Computed values

When La3Mg9Ag2 in Immm is calculated with r²SCAN, the energy above the convex hull is 89 meV atom⁻¹, the atomisation energy per atom is 2.45 eV per atom, the density of states at the Fermi energy is 0.75 per eV per atom, the Sommerfeld parameter γ from the bare DOS at EF is 24.8 mJ/(mol K²) and the density is 3.94 g cm⁻³.

When Zr2Ir9Zn in P4/mmm is calculated with r²SCAN, the energy above the convex hull is 61 meV atom⁻¹, the atomisation energy per atom is 6.93 eV per atom, the density of states at the Fermi energy is 0.83 per eV per atom, the Sommerfeld parameter γ from the bare DOS at EF is 23.6 mJ/(mol K²), the density is 18.2 g cm⁻³ and the spin-orbit-corrected formation energy per atom is -0.510 eV per atom.

When Ga8 Ir1 Pd2 in C2/m is calculated with r²SCAN, the energy above the convex hull is 63 meV atom⁻¹, the atomisation energy per atom is 3.80 eV per atom, the density of states at the Fermi energy is 0.31 per eV per atom, the Sommerfeld parameter γ from the bare DOS at EF is 8.1 mJ/(mol K²), the density is 8.86 g cm⁻³ and the spin-orbit-corrected formation energy per atom is -0.335 eV per atom.

When Pd2 Sc1 Zr1 in P4/mmm is calculated with r²SCAN, the energy above the convex hull is 57 meV atom⁻¹, the atomisation energy per atom is 5.22 eV per atom, the density of states at the Fermi energy is 0.82 per eV per atom, the Sommerfeld parameter γ from the bare DOS at EF is 7.72 mJ/(mol K²) and the density is 7.97 g cm⁻³.

We ran r²SCAN on Al1 Ca3 Mg2 in Cmmm and found that its energy above the convex hull is 43 meV atom⁻¹, its atomisation energy per atom is 2.34 eV per atom, its density of states at the Fermi energy is 0.64 per eV per atom, its Sommerfeld parameter γ from the bare DOS at EF is 9.12 mJ/(mol K²) and its density is 1.86 g cm⁻³.

When Hf4AuAl3 in Pmm2 is calculated with r²SCAN, the energy above the convex hull is 45 meV atom⁻¹, the atomisation energy per atom is 5.42 eV per atom, the density of states at the Fermi energy is 0.67 per eV per atom, the Sommerfeld parameter γ from the bare DOS at EF is 12.72 mJ/(mol K²), the density is 10.82 g cm⁻³ and the spin-orbit-corrected formation energy per atom is -0.476 eV per atom.

When Ge12 Mg19 Sr5 in P6̄2m is calculated with r²SCAN, the energy above the convex hull is 1 meV atom⁻¹, the atomisation energy per atom is 2.92 eV per atom, the density of states at the Fermi energy is 0.06 per eV per atom, the Sommerfeld parameter γ from the bare DOS at EF is 5.0 mJ/(mol K²) and the density is 3.63 g cm⁻³.

When Cd2 Na3 O6 Pd1 in C2/m is calculated with r²SCAN, the energy above the convex hull is 22 meV atom⁻¹, the atomisation energy per atom is 3.43 eV per atom, the density of states at the Fermi energy is 0.55 per eV per atom, the Sommerfeld parameter γ from the bare DOS at EF is 15.7 mJ/(mol K²) and the density is 5.64 g cm⁻³.

When Eu1 H5 Mo1 in P2₁/m is calculated with r²SCAN, the energy above the convex hull is 0.0 meV atom⁻¹, the atomisation energy per atom is 3.11 eV per atom, the density of states at the Fermi energy is 0.30 per eV per atom, the Sommerfeld parameter γ from the bare DOS at EF is 4.90 mJ/(mol K²) and the density is 6.14 g cm⁻³.

We ran r²SCAN on In6 La5 Sr1 in Immm and found that its energy above the convex hull is 27 meV atom⁻¹, its atomisation energy per atom is 3.60 eV per atom, its density of states at the Fermi energy is 0.59 per eV per atom, its Sommerfeld parameter γ from the bare DOS at EF is 16.8 mJ/(mol K²) and its density is 6.49 g cm⁻³.

When Ge1 La1 Rh1 Y1 in Amm2 is calculated with r²SCAN, the energy above the convex hull is 56 meV atom⁻¹, the atomisation energy per atom is 5.24 eV per atom, the density of states at the Fermi energy is 0.64 per eV per atom, the Sommerfeld parameter γ from the bare DOS at EF is 6.04 mJ/(mol K²) and the density is 6.98 g cm⁻³.

When Ir1 Zn1 in P6̄m2 is calculated with r²SCAN, the energy above the convex hull is 20 meV atom⁻¹, the atomisation energy per atom is 4.52 eV per atom, the density of states at the Fermi energy is 0.37 per eV per atom, the Sommerfeld parameter γ from the bare DOS at EF is 1.74 mJ/(mol K²), the density is 15.46 g cm⁻³ and the spin-orbit-corrected formation energy per atom is -0.220 eV per atom.

When Ir1 Nb1 Pt1 Rh1 in Pmmm is calculated with r²SCAN, the energy above the convex hull is 30 meV atom⁻¹, the atomisation energy per atom is 6.81 eV per atom, the density of states at the Fermi energy is 0.64 per eV per atom, the Sommerfeld parameter γ from the bare DOS at EF is 6.04 mJ/(mol K²), the density is 16.2 g cm⁻³ and the spin-orbit-corrected formation energy per atom is -0.639 eV per atom.

We ran r²SCAN on Fe1 V3 Zr2 in P6₃/mmc and found that its energy above the convex hull is 7 meV atom⁻¹, its atomisation energy per atom is 5.06 eV per atom, its density of states at the Fermi energy is 0.81 per eV per atom, its Sommerfeld parameter γ from the bare DOS at EF is 11.46 mJ/(mol K²) and its density is 6.66 g cm⁻³.

We ran r²SCAN on Nb1 Si1 V2 in Cmcm and found that its energy above the convex hull is 97 meV atom⁻¹, its atomisation energy per atom is 5.55 eV per atom, its density of states at the Fermi energy is 0.57 per eV per atom, its Sommerfeld parameter γ from the bare DOS at EF is 5.36 mJ/(mol K²) and its density is 6.34 g cm⁻³.

When Al4 Ge2 La1 Pt1 in R3̄m is calculated with r²SCAN, the energy above the convex hull is 0.0 meV atom⁻¹, the atomisation energy per atom is 4.74 eV per atom, the density of states at the Fermi energy is 0.18 per eV per atom, the Sommerfeld parameter γ from the bare DOS at EF is 3.52 mJ/(mol K²), the density is 5.95 g cm⁻³ and the spin-orbit-corrected formation energy per atom is -0.773 eV per atom.

We ran r²SCAN on MoCrSi4 in C2/m and found that its energy above the convex hull is 24 meV atom⁻¹, its atomisation energy per atom is 4.98 eV per atom, its density of states at the Fermi energy is 0.07 per eV per atom, its Sommerfeld parameter γ from the bare DOS at EF is 0.96 mJ/(mol K²) and its density is 5.75 g cm⁻³.

When Ni1 Sb2 Y5 in Pnma is calculated with r2SCAN+rVV10, the energy above the convex hull is 0.0 meV atom⁻¹, the atomisation energy per atom is 4.88 eV per atom, the density of states at the Fermi energy is 0.53 per eV per atom, the Sommerfeld parameter γ from the bare DOS at EF is 9.92 mJ/(mol K²), the density is 5.87 g cm⁻³ and the spin-orbit-corrected formation energy per atom is -0.856 eV per atom.

We ran r2SCAN+rVV10 on Cr1 Cu1 Rb1 Se1 Te2 in P2₁/m and found that its energy above the convex hull is 56 meV atom⁻¹, its atomisation energy per atom is 3.38 eV per atom, its density of states at the Fermi energy is 0.29 per eV per atom, its Sommerfeld parameter γ from the bare DOS at EF is 4.08 mJ/(mol K²), its density is 5.44 g cm⁻³ and its spin-orbit-corrected formation energy per atom is -0.642 eV per atom.

We ran r²SCAN on Ba2 Ga5 Zn3 in Ibam and found that its energy above the convex hull is 20 meV atom⁻¹, its atomisation energy per atom is 2.68 eV per atom, its density of states at the Fermi energy is 0.35 per eV per atom, its Sommerfeld parameter γ from the bare DOS at EF is 8.2 mJ/(mol K²) and its density is 6.19 g cm⁻³.

We ran r2SCAN+rVV10 on Ba2In3Bi4 in Cmce and found that its energy above the convex hull is 24 meV atom⁻¹, its atomisation energy per atom is 3.07 eV per atom, its density of states at the Fermi energy is 0.43 per eV per atom, its Sommerfeld parameter γ from the bare DOS at EF is 9.18 mJ/(mol K²), its density is 8.06 g cm⁻³ and its spin-orbit-corrected formation energy per atom is -0.558 eV per atom.

We ran r²SCAN on Au1 Cu4 Zn5 in P4/mmm and found that its energy above the convex hull is 9 meV atom⁻¹, its atomisation energy per atom is 2.76 eV per atom, its density of states at the Fermi energy is 0.24 per eV per atom, its Sommerfeld parameter γ from the bare DOS at EF is 5.6 mJ/(mol K²), its density is 9.88 g cm⁻³ and its spin-orbit-corrected formation energy per atom is -0.128 eV per atom.

When Ir1 Si3 U1 in I4mm is calculated with r²SCAN, the energy above the convex hull is 0.0 meV atom⁻¹, the atomisation energy per atom is 6.01 eV per atom, the density of states at the Fermi energy is 0.36 per eV per atom, the Sommerfeld parameter γ from the bare DOS at EF is 4.25 mJ/(mol K²), the density is 9.96 g cm⁻³ and the spin-orbit-corrected formation energy per atom is -0.680 eV per atom. When it is measured, the Sommerfeld coefficient is 31 mJ/(mol K²) (below 4 K, from the specific heat, on a single crystal).

When CuInSe2 in P3m1 is calculated with r2SCAN+rVV10, the energy above the convex hull is 67 meV atom⁻¹, the atomisation energy per atom is 3.52 eV per atom, the density of states at the Fermi energy is 0.11 per eV per atom, the Sommerfeld parameter γ from the bare DOS at EF is 1.00 mJ/(mol K²) and the density is 5.76 g cm⁻³. In the lab, CuInSe2 (I-42d) shows a cohesive energy of 3.239 eV per atom (mass spectrometry). In the lab, CuInSe2 (chalcopyrite, I-42d) shows a density of 5.77 g/cm³.

When NbCrAl in Amm2 is calculated with r²SCAN, the energy above the convex hull is 110 meV atom⁻¹, the atomisation energy per atom is 4.66 eV per atom, the density of states at the Fermi energy is 0.46 per eV per atom, the Sommerfeld parameter γ from the bare DOS at EF is 3.27 mJ/(mol K²) and the density is 6.25 g cm⁻³.

When Ba2 Pd1 in I4₁/amd is calculated with r²SCAN, the energy above the convex hull is 20 meV atom⁻¹, the atomisation energy per atom is 3.16 eV per atom, the density of states at the Fermi energy is 0.60 per eV per atom, the Sommerfeld parameter γ from the bare DOS at EF is 4.23 mJ/(mol K²) and the density is 4.58 g cm⁻³.

We ran r²SCAN on Ba1 Np1 Pd1 S3 in P2₁/m and found that its energy above the convex hull is 31 meV atom⁻¹, its atomisation energy per atom is 5.01 eV per atom, its density of states at the Fermi energy is 0.36 per eV per atom, its Sommerfeld parameter γ from the bare DOS at EF is 5.10 mJ/(mol K²), its density is 6.32 g cm⁻³ and its spin-orbit-corrected formation energy per atom is -1.765 eV per atom.

When Au8 In1 Pd2 in C2/m is calculated with r²SCAN, the energy above the convex hull is 59 meV atom⁻¹, the atomisation energy per atom is 3.57 eV per atom, the density of states at the Fermi energy is 0.33 per eV per atom, the Sommerfeld parameter γ from the bare DOS at EF is 8.7 mJ/(mol K²), the density is 16.63 g cm⁻³ and the spin-orbit-corrected formation energy per atom is -0.118 eV per atom.

When In3 Mg2 Sn4 in C2/m is calculated with r²SCAN, the energy above the convex hull is 108 meV atom⁻¹, the atomisation energy per atom is 2.61 eV per atom, the density of states at the Fermi energy is 0.34 per eV per atom, the Sommerfeld parameter γ from the bare DOS at EF is 7.11 mJ/(mol K²), the density is 6.00 g cm⁻³ and the spin-orbit-corrected formation energy per atom is 0.021 eV per atom.

When Ag1 F3 Tl1 in Pm3̄m is calculated with r²SCAN, the energy above the convex hull is 82 meV atom⁻¹, the atomisation energy per atom is 3.12 eV per atom, the density of states at the Fermi energy is 0.28 per eV per atom, the Sommerfeld parameter γ from the bare DOS at EF is 3.25 mJ/(mol K²), the density is 7.47 g cm⁻³ and the spin-orbit-corrected formation energy per atom is -1.564 eV per atom.

When Br6 Tl5 in C2/m is calculated with r2SCAN+rVV10, the energy above the convex hull is 75 meV atom⁻¹, the atomisation energy per atom is 2.70 eV per atom, the density of states at the Fermi energy is 0.23 per eV per atom, the Sommerfeld parameter γ from the bare DOS at EF is 6.1 mJ/(mol K²), the density is 6.30 g cm⁻³ and the spin-orbit-corrected formation energy per atom is -0.750 eV per atom.

We ran r²SCAN on Al3 Au1 Co1 Ni1 Zr3 in P6̄ and found that its energy above the convex hull is 0.0 meV atom⁻¹, its atomisation energy per atom is 5.18 eV per atom, its density of states at the Fermi energy is 0.33 per eV per atom, its Sommerfeld parameter γ from the bare DOS at EF is 6.93 mJ/(mol K²), its density is 7.41 g cm⁻³ and its spin-orbit-corrected formation energy per atom is -0.677 eV per atom.